Calculated properties

When S2 Si1 Te1 Y4 in No. 10 is calculated with DFT (r2SCAN), the electric field gradient V_zz at Si is 0.17 ×10²¹ V/m², the EFG asymmetry parameter η at the Si site is 0.91, the electric field gradient V_zz at Te is 4.34 ×10²¹ V/m² and the EFG asymmetry parameter η at the Te site is 0.37.

We ran DFT (r2SCAN) on Ge5Te6 in R-3m and found that its (1/ρ)(dρ/dT) at 300 K is 0.34 % per K, its specific electrical resistance at 77 K is 23 micro-ohm cm, its 8 nm wire resistivity at 300 K along the best of three axes is 110 micro-ohm cm, its current-weighted electron mean free path at 300 K is 2.8 nm, its Drude relaxation time at 300 K is 4.8 fs and its carrier thermal conductivity at 300 K according to the Wiedemann–Franz law is 6.9 W/mK.

As measured, La2 Ni2 Zn1 (Immm) has a = 4.381, b = 5.459, c = 8.605 Å (single crystal, single-crystal diffraction, on the paper's own axes). We ran DFT (r2SCAN) on La2 Ni2 Zn1 in No. 71 and found that its a is 4.402 Å, its unit-cell parameter b is 5.480 Å and its cell length c is 8.430 Å.

When a neutral nickel vacancy (VNi) in Hf2 Ni4 Si4 Ti1 in No. 71 (33-atom cell, from the pure elements) is calculated with MACE-MPA-0 (machine-learned potential), the energy of formation is 1.8 eV.

We ran r2SCAN+rVV10 shifted to the HSE06 gap on Cs2PbCeSe4 in P2/m and found that its n_∞ is 2.57, its electronic dielectric constant is 6.59, its n at 589 nm is 2.65, its birefringence in the long-wavelength limit is 0.345, its birefringence value (Δn) at λ = 589 nm is 0.276 and its direct absorption onset at α = 1 μm⁻¹ is 1.56 eV.

We ran DFT (r2SCAN) on Au1 La6 Rh1 Ru2 in No. 146 and found that its elastic stiffness C11 is 58.1 GPa, its elastic stiffness C12 is 33.4 GPa, its elastic stiffness C13 is 28.0 GPa, its elastic stiffness C44 is 18.4 GPa and its elastic stiffness C14 is -1.0 GPa.

When Ca1 In2 Ni3 in No. 191 is calculated with DFT-PBEsol, the lowest zone-centre optic mode frequency (negative when imaginary) is -83.93 cm⁻¹.

When Au3 Ba6 Bi1 in No. 11 is calculated with hybrid DFT (HSE06), the computed E_g is 0.0 eV.

We ran DFT (r2SCAN) on ordered In0.5Al0.5S in No. 140 and found that its E_f is -1.0 eV per atom.

When Cr6CN3 in R3 (double counting: fixed, bands: r2scan, kelvin: 600) is calculated with r2SCAN+DMFT at 600 K with a fixed double counting, the DMFT magnetic-ion character of the band-edge states (lesser of the two edge values, 0 if there is no gap or a broad band defines it) is 0.00 %.

We ran DFT (r2SCAN) on B2 Cl1 La1 O4 in No. 2 (at 600 K) and found that its median velocity of phonons carrying heat along the worst-conducting direction is 2.2 km s⁻¹ and its median relaxation time of heat-carrying phonons along the lowest-κ direction is 2.6 ps.

We ran hybrid DFT (HSE06) on Ag3 Br8 Fe2 in No. 12 and found that its computed minimum direct energy gap is 1.31 eV.

We ran DFT (r2SCAN) on Pd3 Sb2 Y1 in No. 12 and found that its number of 5p electrons per antimony atom in filled states is 3.5 and its E_F-referenced center of mass of the occupied Sb 5p partial DOS is -3.90 eV.

When Pd1 S4 Zr2 in No. 8 is calculated with DFT (r2SCAN), the bulk modulus B_0 is 65 GPa.

When sapphire (aluminum(III) oxide) (at 600 K) is calculated with DFT (r2SCAN), the κ_lat is 16 W/mK, the isotope-pure lattice thermal conductivity (LTC) is 16 W/mK, the lattice thermal conductivity at a crystallite size of 100 nm is 12 W/mK, the lattice thermal diffusivity α_L is 3.6 mm²/s, the C_V per unit volume is 4.29 MJ/(m³ K) and the heat-capacity-weighted phonon–phonon linewidth in per cent of frequency is 1.8.

We ran DFT (r2SCAN) on SrCaGa2Sn2 in P63/mmc and found that its electric field gradient V_zz at Sr is 2.47 ×10²¹ V/m², its EFG asymmetry parameter η at the Sr site is 0.00, its magnitude of e²qQ/h at the Sr site is 18.2 MHz, its maximum strontium nuclear quadrupole resonance (NQR) frequency is 3.04 MHz, its electric field gradient V_zz at Ca is 0.72 ×10²¹ V/m² and its EFG asymmetry parameter η at the Ca site is 0.00.

We ran DFT-PBEsol on As1 Au1 Ba2 in No. 166 (remark: doubtful) and found that its harmonic average of the effective mass of holes over crystal directions is 0.694 mₑ.

When Bi2 Ge2 Se5 in No. 164 is calculated with r2SCAN+rVV10, the net spin moment is 0.0 μ_B/atom.

When As1 Fe1 Nb1 in No. 62 is calculated with DFT (r2SCAN), the modulus of rigidity is 72.0 GPa, the Young's modulus is 188 GPa, the negative ratio of transverse to axial strain is 0.31, the calculated density is 8.44 g/cm3, the inverse volume compressibility is 162 GPa and the A_U is 0.85.

We ran r2SCAN+rVV10 on Ag1 Rb1 S1 Se2 Zr1 in No. 11 and found that its computed E_g is 0.7 eV.

When CuSiAsS in R3m is calculated with r2SCAN + SOC (remark: The undoped crystal's own electrons and holes change the coefficient by 10 μV/K or more up to 10¹⁹ per cm³ at 600 K and up to 10²⁰ at 900 K, and the second set's often at heavier doping and lower temperature too. Those values, of which some even have their sign reversed, hang on the gap, and on giving electrons and holes the same relaxation time. r2SCAN usually makes a gap too narrow. HSE06 gives these bands a gap of 0.99 eV), the undoped Seebeck coefficient at 300 K is -310 μV/K, the undoped Seebeck coefficient at 600 K is -196 μV/K and the undoped Seebeck coefficient at 900 K is -171 μV/K.

When n-type carriers in Ba1 O2 Sn1 in No. 14 is calculated with HSE06 + SOC, the peak τ-scaled power factor σS²/τ at 300 K is 4.2 ×10¹⁰ W/(m K² s), the peak τ-scaled power factor σS²/τ at 600 K is 14 ×10¹⁰ W/(m K² s) and the peak τ-scaled power factor σS²/τ at 900 K is 25 ×10¹⁰ W/(m K² s).

We ran DFT (r2SCAN) on La3S4 in I-43d and found that its electric field gradient V_zz at La is 5.04 ×10²¹ V/m², its EFG asymmetry parameter η at the La site is 0.00, its magnitude of e²qQ/h at the La site is 25.1 MHz, its maximum lanthanum nuclear quadrupole resonance (NQR) frequency is 5.38 MHz, its electric field gradient V_zz at S is 1.47 ×10²¹ V/m² and its EFG asymmetry parameter η at the S site is 0.00.

When 1T-silicon ditelluride (+1.5% uniaxial strain along [11-20]) is calculated with r2SCAN+D3(BJ), the average Poisson strain is -0.587 %.

We ran r2SCAN+rVV10 on Dy3 Na3 Se8 Sn1 in No. 166 (remark: 4f levels left out) and found that its energy above the hull (EAH) is 34 meV per atom, its calculated density is 5.51 g/cm3 and its ΔH_f (incl. SOC) is -1.645 eV per atom.

When a sulfur vacancy (VS) in Cd1 S3 Zn2 in No. 9 (site 4a at 0.14 0.26 0.87) is calculated with hybrid DFT (HSE06) (remark: further charges may be stable), the (+2/0) defect level above the top of the valence band is 1.58 eV and the (+2/0) defect level below the bottom of the conduction band is 1.24 eV.

When Cd1 Ge1 Hf1 O5 in No. 15 is calculated with r2SCAN + SOC, the spin-orbit-induced spin splitting in the valence band is 0.00 meV, the linear spin-splitting coefficient for holes is 0.00 eV Å, the conduction-band spin splitting is 0.00 meV and the conduction band spin splitting parameter α_c is 0.00 eV Å.

We ran DFT (r2SCAN) on a-Pd0.8Si0.2 (remark: a learned potential made the glass; this method failed its lab check) and found that its κ_total at 300 K is 8.56 W/mK, its electronic part of the thermal conductivity (κ_el) at 300 K is 7.94 W/mK and its lattice component of the thermal conductivity at 300 K is 0.62 W/mK.

We ran DFT (r2SCAN) on Hf4NbGa3 in I4/mcm and found that its electric field gradient V_zz at Hf is -5.28 ×10²¹ V/m², its EFG asymmetry parameter η at the Hf site is 0.40, its magnitude of e²qQ/h at the Hf site is 431 MHz, its maximum hafnium nuclear quadrupole resonance (NQR) frequency is 90.8 MHz, its electric field gradient V_zz at Nb is 7.86 ×10²¹ V/m² and its EFG asymmetry parameter η at the Nb site is 0.00.

We ran DFT (LDA) on ordered Mg0.6Zn0.4O in No. 139 (+3.6% shear strain between [001] and [100]) and found that its strain energy E_s is 4.683 meV per atom and its shearing stress (τ) is 4.519 GPa.

We ran DFT (LDA) on Cu1 Fe1 Pd2 in No. 123 and found that its density of electronic states g(E) within roughly 0.4 eV on either side of the Fermi level is 0.773 states/eV per atom, its near-E_F spin polarization is -36.93 % and its max. atomic spin moment m_s is 2.864 μB.

We ran r2SCAN+rVV10 on C13H18F3NO4 in P21 and found that its m*_h,b is 5.2 mₑ.